silver triflate (R-3) by r2SCAN+rVV10 -> calculated bandgap 3.3 eV
H3PO4 (Cm), at 1 GPa by rev-vdW-DF2 -> calculated bandgap 5.6 eV
diopside (calcium magnesium metasilicate) by DD-RSH-CAM -> calculated bandgap 9.2 eV
PbS (Pnma) by HSE06 -> calculated bandgap 1.7 eV [expt.: PbS (Fm-3m): band gap 0.41 eV (powder, diffuse reflectance)]
Nb6VTi (P4/mmm), lattice parameters set to TiVMo6 values by HSE06 -> calculated bandgap 0.0 eV
AgCuBrI (P3m1) by GW (G0W0 from HSE06) -> calculated bandgap 2.3 eV
Al2FeVMn2Ti2 (P-4m2) by PBEsol (remark: doubtful) -> calculated bandgap 0.0 eV
Be2Cd2MgTe5 (I-4m2) by HSE06 -> calculated bandgap 2.5 eV
Ba4La2Ti3Nb2O18 (R-3m) by HSE06 -> calculated bandgap 3.8 eV
InNaCs2F6 (Fm-3m) by r2SCAN -> calculated bandgap 6.5 eV
Ho2O2(CN2) (P-3m1) by GW (G0W0 from r2SCAN) (remark: 4f levels left out) -> calculated bandgap 6.0 eV
Rh2MgCa2 (Immm) by HSE06 -> calculated bandgap 0.0 eV
α-magnesium pyrovanadate (P21/c), -2% uniaxial deformation along [010] by r2SCAN -> calculated bandgap 3.6 eV
Cu2ZrTeS2 (C2/m) by vdW-DF-C09 (remark: doubtful: the gap is so narrow that the bands may be crossed or inverted) -> calculated bandgap 0.0 eV
AlLaCaO4 (I4mm) by HSE06 -> calculated bandgap 4.6 eV
AlGaPAs (P3m1), +3% (0001) biaxial strain, out-of-plane dimension fixed by GW (G0W0 from PBE) -> calculated bandgap 1.3 eV